Simulation summary

Calculations on cubic PbGe (#216) (constrained to the SnGe lattice) with PET-OMat-S (machine-learned potential) yield a polycrystalline shear modulus in the Voigt-Reuss-Hill approximation of 20.91 GPa, a Young's modulus (Voigt–Reuss–Hill average) of 56.31 GPa, an elastic stiffness coefficient c11 of 77.68 GPa, an elastic stiffness coefficient c12 of 52.88 GPa and an elastic stiffness coefficient c44 of 29.68 GPa.
Calculations on rhombohedral GaS (gallium(II) sulfide) (#166) with DFT-LDA yield an atomic volume of 21 Å3/atom. Measurements on GaS (P63/mmc) find a volume of 21.57 Å³/atom (diffraction).
With DFT (PBEsol), we obtain for tetragonal Al2AsP (#115) (superlattice with a 4 + 4 repeat) an atomic volume of 22 Å3/atom.
Calculations on zinc-blende gallium arsenide (external pressure of 2 GPa) with DFT (PBE) yield a theoretical energy gap of 0.4 eV. In experiments on GaAs (zincblende, F-43m) at ambient pressure, the band gap is 1.43 eV.
Calculations on monoclinic ZnZrNb2O8 (#3) with HSE06 hybrid DFT yield a theoretical energy gap of 4.8 eV.
With r2SCAN meta-GGA, we obtain for monoclinic Cu3Ni2SbO6 (#12) a volumetric mass density of 6.27 g/cc, an energy above the lowest-energy combination of other phases of -34 meV/atom and a crystal binding energy relative to isolated atoms of 4.47 eV per atom.
With TPSS, we obtain for tetragonal Mg2NiAgSb2 (#115) a mean density of states in a window of roughly ±0.4 eV centred on EF of 0.284 states/eV per atom.
Calculations on cubic Mn2FeSe4 (#227) with r2SCAN meta-GGA yield a formation energy per atom of -0.7 eV per atom.
With PET-OMat-S (machine-learned potential), we obtain for WMoCSi (Pmm2) a lowest Γ-point phonon frequency excluding acoustic modes (imaginary reported as negative) of 130.7 cm-1.
With DFT (PBEsol), we obtain for tetragonal Li2CaPbO4 (#121) a direction-averaged hole mass mh (harmonic mean) of 3.292 m_0, an elastic stiffness coefficient c11 of 197.0 GPa, an elastic stiffness coefficient c12 of 54.61 GPa, an elastic stiffness coefficient c13 of 46.55 GPa and an elastic stiffness coefficient c33 of 63.47 GPa.
With r2SCAN meta-GGA, we obtain for ThOsBN (P4/nmm) an atomic volume of 14 Å3/atom.
Calculations on VCrAs2 (Pnnm) with r2SCAN meta-GGA yield a maximum magnetic moment on an individual atom of 2.84 μ_B, a magnetisation μ0M of 0.00 T, an absolute spin polarisation at the Fermi level of 0.0 % and a lowest energy among non-FM spin configurations, referenced to FM of -32 meV per magnetic atom.
With DFT (PBE), we obtain for tetragonal Nb3Fe3Ga2C2 (#115) a theoretical energy gap of 0.0 eV.
Calculations on cubic AlIn3Sb4 (#215) with DFT-LDA yield a theoretical energy gap of 0.2 eV.
Calculations on cubic Ti3VC4 (#221) with r2SCAN meta-GGA yield a formation energy per atom of -0.9 eV per atom.
With r2SCAN+U, we obtain for orthorhombic PrMn2O5 (#55) a volumetric mass density of 5.80 g/cc and an energy above the lowest-energy combination of other phases of -71 meV/atom. In the lab, it shows a density of 5.9 g/cm³ (X-ray).
With r2SCAN meta-GGA, we obtain for Re5RuB2 (Cm) a volumetric mass density of 17.86 g/cc, an energy above the lowest-energy combination of other phases of 6 meV/atom, a crystal binding energy relative to isolated atoms of 7.27 eV per atom and a total density of states (TDOS) at EF of 0.42 per eV per atom.
With r2SCAN meta-GGA, we obtain for cubic Cs2LiScF6 (#225) an atomic volume of 16 Å3/atom.
With r2SCAN+rVV10, we obtain for hexagonal CsScCl3 (#194) an atomic volume of 28 Å3/atom. Measurements on CsScCl3 (P63/mmc) find a volume of 28.28 Å³/atom (diffraction).
With HSE06 hybrid DFT, we obtain for Dion–Jacobson CsLaTa2O7 a net magnetization of 0.0 μB/atom.
Calculations on tetragonal SrCd2Si2 (#139) with r2SCAN with the coupling to phonons yield an electronic specific heat coefficient γ calculated with r2SCAN of 2.77 mJ/(mol K²).
With DD-RSH-CAM with spin-orbit coupling, we obtain for monoclinic BiSiS3 (#14) a theoretical lowest direct band-to-band transition energy minus band gap in DD-RSH-CAM of 0.07 eV.
Calculations on trigonal CaCo2Al4Si3 (#164) with r2SCAN meta-GGA yield a formation energy per atom of -0.4 eV per atom.
Calculations on B1 potassium fluoride (external pressure of 3 GPa) with DFT (PBEsol) (remark: without LO-TO splitting) yield a highest phonon wavenumber at q = 0 (without LO–TO splitting) of 218 cm-1. In the lab, KF (Fm-3m) at ambient pressure shows a highest zone-centre phonon of 185.8 cm⁻¹.